DFT results

formula, symmetry, system, method, volume [Å³/atom], measured
KB₃N₃F, P-6, -, r2SCAN, 13.1, -
MgS₂, Pnma, -, r2SCAN, 19.9, -
ordered In₀.₇₅Ga₀.₂₅Te₀.₅Se₀.₅, P3m1, under biaxial strain of +1% in the (0001) plane, PET-OMAD-S+D3(BJ) (machine-learned potential), 29.3, -
Cu₂ScS₃, R3m, -, PBE, 18.2, -
Mg₂PN₃, Cc, -, r2SCAN, 10.9, Mg2PN3 (Cmc21): volume = 10.87 Å³/atom (diffraction)
CsRh₂Te₂, I4/mmm, -, PBE, 28.3, -
Sc₂Ta₄O₂Se₁₁, P-1, -, r²SCAN+rVV10, 23.2, -
CsLiPtSe₃, C2/m, -, vdW-DF-cx, 26.6, -
fcc Re, -, -, LDA, 14.4, Re (P63/mmc): volume = 14.71 Å³/atom (diffraction)
FeGa₂O₄, I4₁/amd, -, r²SCAN+rVV10, 10.4, -
K₃ZnH₅, I4/mcm, -, PBE, 17.9, volume = 17.83 Å³/atom (diffraction)
SmNiGe, Pnma, -, r2SCAN, 18.4, -
YAl₂AsSe₆, P1, -, r²SCAN+rVV10, 26.6, -
löllingite-type RuAs₂, -, -, r2SCAN, 16.9, volume = 16.61 Å³/atom (diffraction)
CdTe, -, under biaxial strain of +0.5% in the (001) plane, PET-MAD-S 1.6+D3(BJ) (machine-learned potential), 34.6, unstrained CdTe (F-43m): volume = 34.01 Å³/atom (diffraction)
nitratine (NaNO3), R-3c, -, LDA, 11.3, volume = 12.69 Å³/atom (diffraction)